Calculated properties

crystal & space group & measured & theory & atomic volume [Å³/atom] \\
\hline
alpha-Zn3V2O8 & - & - & r²SCAN & 11.1 \\
SrNi2Ge2 & I4/mmm & - & r²SCAN & 17.8 \\
BaYNi4P4 & P4/mmm & - & r²SCAN & 16.1 \\
Al(SO4)F & I2_12_12_1 & - & r²SCAN & 11.2 \\
VO2 & Pca2_1 & VO2 (P21/c): volume = 9.84 Å³/atom (diffraction) & HSE & 9.7 \\
WSi & Pm-3m & - & GGA-PBE & 14.3 \\
KNa2BP2 & C2/m & - & r2SCAN+rVV10 & 25.1 \\
ThSiTe & I4/mmm & - & GGA-PBE & 26.7 \\